| Compound | Space group | System | Method | Remark | top zone-centre optical mode [cm-1] | measured |
|---|---|---|---|---|---|---|
| monoclinic Cu₄SnGeS₆ | Cm | biaxially strained by +1% in the (100) plane | PBEsol | without LO-TO splitting | 359 | - |
| InN | - | shear strain of +1.5% between the [11̄00] and [0001] directions | PET-OMAD-S (machine-learned potential) | without LO-TO splitting | 554 | InN (F-43m): highest zone-centre phonon 457 cm⁻¹ (film, Raman scattering) |